We ran PBEsol on Ta2Ti3Mn in R-3m and found that its wavenumber of the lowest-lying optical phonon at the Brillouin zone centre (negative if imaginary) is 115.9 cm^-1.
We ran r2SCAN on Nb4Cu3 in P6/mmm and found that its wavenumber of the lowest-lying optical phonon at the Brillouin zone centre (negative if imaginary) is 107.2 cm^-1.
We ran LDA on CaSnO3 in R-3 (-3% uniaxial strain along [11-20]) and found that its wavenumber of the lowest-lying optical phonon at the Brillouin zone centre (negative if imaginary) is 154.2 cm^-1.
We ran rVV10 on trigonal Sn2TiS3Se3 in No. 156 (at a pressure of 1 GPa) and found that its wavenumber of the lowest-lying optical phonon at the Brillouin zone centre (negative if imaginary) is 23.80 cm^-1.
We ran GFN1-xTB (tight binding) on trigonal WZr2S3Se3 in No. 156 (remark: doubtful: it relaxed to a cell whose proportions differ from the given one's by over 8%) and found that its wavenumber of the lowest-lying optical phonon at the Brillouin zone centre (negative if imaginary) is -55.73 cm^-1.
We ran PBEsol on orthorhombic Ti6CrCo5 in No. 65 and found that its wavenumber of the lowest-lying optical phonon at the Brillouin zone centre (negative if imaginary) is 142.3 cm^-1.
We ran HSE06 on trigonal Pt2ZnGa2 in No. 164 and found that its wavenumber of the lowest-lying optical phonon at the Brillouin zone centre (negative if imaginary) is 91.45 cm^-1.
We ran r²SCAN+D3(BJ) on monoclinic ordered Zr0.5Ti0.5Te2 in No. 12 and found that its wavenumber of the lowest-lying optical phonon at the Brillouin zone centre (negative if imaginary) is 55.29 cm^-1.
We ran r2SCAN on matlockite-type BaFCl in No. 129 ([001]–[110] shear strain: +2.4%) and found that its wavenumber of the lowest-lying optical phonon at the Brillouin zone centre (negative if imaginary) is 81.82 cm^-1, its average ε∞ is 2.815 and its directionally averaged long-wavelength refractive index is 1.678. Experiment gives unstrained BaFCl (tetragonal, P4/nmm) a refractive index of 1.64 (at 589 nm, single index listed).
When monoclinic PbZn4Te2Se3 in No. 8 is calculated with r2SCAN, the wavenumber of the lowest-lying optical phonon at the Brillouin zone centre (negative if imaginary) is 33.48 cm^-1, the average ε∞ is 7.698 and the directionally averaged long-wavelength refractive index is 2.775.
When α-silicon nitride (biaxially strained by +4.5% in the (11-20) plane) is calculated with r2SCAN, the wavenumber of the lowest-lying optical phonon at the Brillouin zone centre (negative if imaginary) is 211.4 cm^-1, the average ε∞ is 4.142 and the directionally averaged long-wavelength refractive index is 2.035. In the lab, unstrained Si3N4 (P63/m) shows an electronic permittivity of 4. In the lab, unstrained Si3N4 (α, P31c) shows a refractive index of 2.1 (single crystal).
When LiCa2AgBr6 in R3 (+4.5% uniaxial strain along [1-100]) is calculated with PBEsol, the wavenumber of the lowest-lying optical phonon at the Brillouin zone centre (negative if imaginary) is 40.36 cm^-1.
We ran r2SCAN on trigonal NiCuPb2 in No. 164 (in the unit cell of NiCuSb2) and found that its wavenumber of the lowest-lying optical phonon at the Brillouin zone centre (negative if imaginary) is 101.4 cm^-1.
When cubic Ti3TaO in No. 221 is calculated with vdW-DF-cx, the wavenumber of the lowest-lying optical phonon at the Brillouin zone centre (negative if imaginary) is 181.3 cm^-1.
When rhombohedral ordered GeS0.25Se0.75 in No. 166 is calculated with PET-OMat-S (machine-learned potential), the wavenumber of the lowest-lying optical phonon at the Brillouin zone centre (negative if imaginary) is -112.5 cm^-1.
When hexagonal CsScS2 in No. 194 (ε_[1-100] = -4.5%, uniaxial) is calculated with vdW-DF3-opt2, the wavenumber of the lowest-lying optical phonon at the Brillouin zone centre (negative if imaginary) is 49.30 cm^-1.